Compound  Space group  System  measured  Method  Remark  Result
Mg3Cd5Te8  Pm  As substituting for Te (site 4 of 8), 1 in 16  -  r2SCAN  -  lattice constant a 7.907 Å; lattice parameter b 4.599 Å; length of lattice vector c 15.28 Å; average distance from the impurity site to the 4 nearest atoms 2.591 Å; relative change in mean atomic volume -1.498 %
KHgBiBr3Cl3  P1  -  -  r2SCAN  doubtful: two programs disagree under PBEsol  lattice constant a 6.906 Å; lattice parameter b 7.063 Å
pseudowollastonite-type SrSiO₃  -  S on the O site (site 4 of 5), 1/18 substitution  -  r2SCAN  -  lattice constant a 12.74 Å; lattice parameter b 7.228 Å; length of lattice vector c 11.11 Å; mean dopant–nearest-neighbour distance 2.037 Å; relative change in mean atomic volume 4.934 %
PbCd2SeTe2  P3m1  at 0.5 GPa  -  HSE06  -  lattice constant a 4.564 Å; length of lattice vector c 24.05 Å; volumetric mass density 5.866 g/cm³; avg. NN distance rNN 2.815 Å; minimum first-shell coordination distance d_min of Te 2.797 Å; largest Te–ligand distance in the first coordination shell 3.255 Å
Ni5SnGe  P4/mmm  Sb substituting for Ge, 1 in 4  -  r2SCAN  -  lattice constant a 3.748 Å; length of lattice vector c 6.513 Å; average distance from the impurity site to the 8 nearest atoms 2.445 Å; relative change in mean atomic volume 2.347 %
perovskite BaZrS₃  -  -  a = 7.056, b = 9.962, c = 6.996 Å (distorted perovskite (GdFeO3 type), single crystal, 100 K, Pnma setting, single-crystal X-ray diffraction, on the paper's own axes)  r²SCAN0  -  lattice constant a 7.102 Å; lattice parameter b 9.998 Å; length of lattice vector c 7.021 Å
MgGaAlO₄  C2/m, no. 12  -  -  r2SCAN  -  lattice constant a 9.341 Å; lattice parameter b 2.824 Å; length of lattice vector c 9.498 Å
RbYIn₂Cl₆  R3, no. 146  -  -  HSE06  -  lattice constant a 7.871 Å; length of lattice vector c 20.00 Å; volumetric mass density 2.864 g/cm³; avg. NN distance rNN 2.806 Å